Computed values

At the PBEsol level, tetragonal HfGeS (space group #129) shows an entropy at 298.15 K of 87.99 J/(mol K). According to r²SCAN+U, trigonal LiNiTc2O8 (space group #164) has an energy above the hull (EAH) of 115 meV atom⁻¹, a Fermi-level density of states of 0.49 per eV per atom, a bare linear specific-heat coefficient γb of 13.8 mJ/(mol K²) and a mass per unit volume of 4.25 g/cm3. At the r²SCAN level, rhombohedral Li3Pt2Ge2 (space group #166) shows an energy above the hull (EAH) of 0.0 meV atom⁻¹, a cohesive energy (E_coh) of 4.08 eV atom⁻¹, a Fermi-level density of states of 0.30 per eV per atom, a bare linear specific-heat coefficient γb of 4.97 mJ/(mol K²), a mass per unit volume of 8.84 g/cm3 and a formation enthalpy with spin-orbit coupling of -0.650 eV atom⁻¹. At the PET-OMAD-S (machine-learned potential) level, fcc Y shows a linear CTE α_avg (300 K) of 12.27 10⁻⁶/K, a Grüneisen constant γ at 300 K of 1.022, a molar heat capacity at constant pressure and 300 K of 24.72 J/(mol K) and an entropy at 298.15 K of 44.29 J/(mol K). In experiments on Y (P63/mmc), the linear thermal expansion coefficient is 10.6 10⁻⁶/K (polycrystal, 295 K, CRC Handbook value), the Grüneisen parameter is 0.89, the heat capacity is 26.5 J/(mol K) (293 K) and the standard entropy is 44.4 J/(mol K) (298.15 K, evaluated compilation). At the r²SCAN+U level, CaNi2O4 (space group Pnma) shows an energy above the hull (EAH) of 10 meV atom⁻¹, a Fermi-level density of states of 0.28 per eV per atom, a bare linear specific-heat coefficient γb of 4.55 mJ/(mol K²) and a mass per unit volume of 5.33 g/cm3. According to r²SCAN, Heusler ScPd2Al (space group #225) has a Cv(50 K) of 34.0 J/(mol K), a Cv(100 K) of 64.8 J/(mol K), a Cv(200 K) of 87.6 J/(mol K), a Cv(298 K) of 94.0 J/(mol K), a Cv(600 K) of 98.4 J/(mol K) and a Cv(1000 K) of 99.2 J/(mol K). At the PBEsol level, tetragonal WPt2Al (space group #123) shows a lowest optical phonon frequency at Γ (imaginary shown as negative) of 80.79 cm-1, a linear CTE α_avg (300 K) of 10.02 10⁻⁶/K, a Grüneisen constant γ at 300 K of 2.864, a molar heat capacity at constant pressure and 300 K of 98.40 J/(mol K) and an entropy at 298.15 K of 145.56 J/(mol K). According to PBEsol+DMFT, monoclinic Nb2WMo6 (space group #12) has a coefficient of the T-linear term in the electronic heat capacity of 12.141 mJ/(mol K²). At the r²SCAN level, monoclinic Ti8Ta2Nb (space group #12) shows an energy above the hull (EAH) of 92 meV atom⁻¹, a cohesive energy (E_coh) of 5.35 eV atom⁻¹, a Fermi-level density of states of 1.25 per eV per atom, a bare linear specific-heat coefficient γb of 32.3 mJ/(mol K²), a mass per unit volume of 7.19 g/cm3 and a formation enthalpy with spin-orbit coupling of 0.087 eV atom⁻¹. According to r²SCAN, orthorhombic V3Cr13 (space group #38) has an energy above the hull (EAH) of 26 meV atom⁻¹, a cohesive energy (E_coh) of 3.68 eV atom⁻¹, a Fermi-level density of states of 0.55 per eV per atom, a bare linear specific-heat coefficient γb of 20.6 mJ/(mol K²) and a mass per unit volume of 6.65 g/cm3. According to PBEsol+DMFT, rock-salt VN (space group Fm-3m) has a coefficient of the T-linear term in the electronic heat capacity of 5.936 mJ/(mol K²). In experiments on VN (Fm-3m), the Sommerfeld coefficient is 8.6 mJ/(mol K²) (B1, low-temperature specific heat). At the PBEsol+DMFT level, FeRhAl2 (space group P4/mmm) shows a coefficient of the T-linear term in the electronic heat capacity of 11.388 mJ/(mol K²). According to r²SCAN, orthorhombic TiCoPtCu (space group #47) has an energy above the hull (EAH) of 75 meV atom⁻¹, a cohesive energy (E_coh) of 5.18 eV atom⁻¹, a Fermi-level density of states of 0.27 per eV per atom, a bare linear specific-heat coefficient γb of 2.52 mJ/(mol K²), a mass per unit volume of 11.67 g/cm3 and a formation enthalpy with spin-orbit coupling of -0.435 eV atom⁻¹. At the PET-MAD, harmonic, on a structure that the potential relaxed and DFT didn't level, monoclinic AlSiNSeF2 (space group #9) shows a zero-point vibrational energy (ZPVE) from a machine-learning interatomic potential of 73.0 meV atom⁻¹ and a vibrational contribution to the entropy at T = 298 K (ML potential) of 115.2 J/(mol K). At the r²SCAN level, wurtzite ZnO (space group #186) shows a volume V at T = 300 K of 11.90 Å3/atom, a density at 300 K of 5.68 g/cm3, a static bulk modulus B0 of 150 GPa, a bulk modulus B at 0 K of 146 GPa, a bulk modulus B at 300 K of 146 GPa and a constant-pressure heat capacity at 300 K of 40.2 J/(mol K). Measurements on it find a volume of 11.90 Å³/atom (293 K, diffraction), a density of 5.61 g/cm³ (zincite), a bulk modulus of 142.6 GPa (wurtzite) and a heat capacity of 40.2 J/(mol K) (wurtzite, 298 K). At the r²SCAN level, Ag12Au3In (space group P4/mmm) shows an energy above the hull (EAH) of 14 meV atom⁻¹, a cohesive energy (E_coh) of 3.00 eV atom⁻¹, a Fermi-level density of states of 0.26 per eV per atom, a bare linear specific-heat coefficient γb of 9.6 mJ/(mol K²), a mass per unit volume of 11.82 g/cm3 and a formation enthalpy with spin-orbit coupling of -0.054 eV atom⁻¹. At the r²SCAN+rVV10 level, cubic La3GaI3 (space group #214) shows an energy above the hull (EAH) of 0.0 meV atom⁻¹, a cohesive energy (E_coh) of 4.22 eV atom⁻¹, a Fermi-level density of states of 0.45 per eV per atom, a bare linear specific-heat coefficient γb of 7.42 mJ/(mol K²), a mass per unit volume of 5.61 g/cm3 and a formation enthalpy with spin-orbit coupling of -1.344 eV atom⁻¹. According to r²SCAN, monoclinic SrTiF6·2H2O (space group #14) has a Cv(50 K) of 56 J/(mol K), a Cv(100 K) of 122 J/(mol K), a Cv(200 K) of 200 J/(mol K), a Cv(298 K) of 241 J/(mol K), a Cv(600 K) of 287 J/(mol K) and a Cv(1000 K) of 308 J/(mol K). According to r²SCAN+rVV10, amorphous Hf68Al20Zr12 oxynitride with 28% N (remark: a learned potential made the glass) has a phonon entropy at 300 K of 2.30 k_B per atom and a ZPVE of 71.9 meV atom⁻¹. According to r²SCAN, orthorhombic Y3Cu4Ge4 (space group #71) has an energy above the hull (EAH) of 26 meV atom⁻¹, a cohesive energy (E_coh) of 4.61 eV atom⁻¹, a Fermi-level density of states of 0.39 per eV per atom, a bare linear specific-heat coefficient γb of 10.2 mJ/(mol K²) and a mass per unit volume of 6.76 g/cm3. At the r²SCAN+rVV10 level, hexagonal Y6AuSb2 (space group #189) shows an energy above the hull (EAH) of 7 meV atom⁻¹, a cohesive energy (E_coh) of 4.83 eV atom⁻¹, a Fermi-level density of states of 0.60 per eV per atom, a bare linear specific-heat coefficient γb of 12.69 mJ/(mol K²), a mass per unit volume of 6.48 g/cm3 and a formation enthalpy with spin-orbit coupling of -0.899 eV atom⁻¹. According to r²SCAN, orthorhombic HfMnAl (space group #38) has an energy above the hull (EAH) of 1 meV atom⁻¹, a cohesive energy (E_coh) of 4.78 eV atom⁻¹, a Fermi-level density of states of 0.61 per eV per atom, a bare linear specific-heat coefficient γb of 4.29 mJ/(mol K²), a mass per unit volume of 8.69 g/cm3 and a formation enthalpy with spin-orbit coupling of -0.391 eV atom⁻¹. At the r²SCAN+rVV10 level, trigonal Mg2Al2Se3S2 (space group #164) shows a S_vib at 50 K of 21.6 J/(mol K), a S_vib at 100 K of 77.4 J/(mol K), a S_vib at 200 K of 180.0 J/(mol K), a S_vib at 298 K of 255.6 J/(mol K), a S_vib at 600 K of 403.2 J/(mol K) and a S_vib at 1000 K of 515.7 J/(mol K). At the r²SCAN level, cubic Mg7Au (space group #225) shows an energy above the hull (EAH) of 103 meV atom⁻¹, a cohesive energy (E_coh) of 2.04 eV atom⁻¹, a Fermi-level density of states of 0.45 per eV per atom, a bare linear specific-heat coefficient γb of 8.48 mJ/(mol K²), a mass per unit volume of 3.68 g/cm3 and a formation enthalpy with spin-orbit coupling of -0.116 eV atom⁻¹. At the r²SCAN level, tetragonal Ta3VFe2 (space group #123) shows an energy above the hull (EAH) of 60 meV atom⁻¹, a cohesive energy (E_coh) of 6.36 eV atom⁻¹, a Fermi-level density of states of 0.58 per eV per atom, a bare linear specific-heat coefficient γb of 8.22 mJ/(mol K²), a mass per unit volume of 13.19 g/cm3 and a formation enthalpy with spin-orbit coupling of -0.061 eV atom⁻¹. According to r²SCAN+rVV10, hexagonal La5AgBi3 (space group #193) has an energy above the hull (EAH) of 16 meV atom⁻¹, a cohesive energy (E_coh) of 4.48 eV atom⁻¹, a Fermi-level density of states of 0.92 per eV per atom, a bare linear specific-heat coefficient γb of 19.53 mJ/(mol K²), a mass per unit volume of 8.37 g/cm3 and a formation enthalpy with spin-orbit coupling of -0.913 eV atom⁻¹. According to r²SCAN, orthorhombic Sm3GaO6 (space group #36) has a S_vib at 50 K of 16 J/(mol K), a S_vib at 100 K of 57 J/(mol K), a S_vib at 200 K of 145 J/(mol K), a S_vib at 298 K of 218 J/(mol K), a S_vib at 600 K of 372 J/(mol K) and a S_vib at 1000 K of 495 J/(mol K). At the r²SCAN level, triclinic Nd2As4O9 (space group #2) shows a S_vib at 50 K of 38 J/(mol K), a S_vib at 100 K of 110 J/(mol K), a S_vib at 200 K of 243 J/(mol K), a S_vib at 298 K of 350 J/(mol K), a S_vib at 600 K of 576 J/(mol K) and a S_vib at 1000 K of 759 J/(mol K). At the r²SCAN+rVV10 level, Ca2YAgSe4 (space group P2/m) shows a S_vib at 50 K of 50.4 J/(mol K), a S_vib at 100 K of 129.6 J/(mol K), a S_vib at 200 K of 245.6 J/(mol K), a S_vib at 298 K of 320.8 J/(mol K), a S_vib at 600 K of 457.6 J/(mol K) and a S_vib at 1000 K of 558.4 J/(mol K). According to r²SCAN, monoclinic La2Be2O5 (space group #15) has a Cv(50 K) of 27.0 J/(mol K), a Cv(100 K) of 64.8 J/(mol K), a Cv(200 K) of 123.3 J/(mol K), a Cv(298 K) of 160.2 J/(mol K), a Cv(600 K) of 203.4 J/(mol K) and a Cv(1000 K) of 216.0 J/(mol K). At the PBEsol+DMFT level, rhombohedral RuNi4 (space group #166) shows a coefficient of the T-linear term in the electronic heat capacity of 45.555 mJ/(mol K²). According to PBEsol+DMFT, tetragonal TaNbW6 (space group #123) ((001) biaxial strain, ε = +3%) (remark: doubtful: the k-mesh, or the interpolation on it, may be too coarse) has a coefficient of the T-linear term in the electronic heat capacity of 6.624 mJ/(mol K²).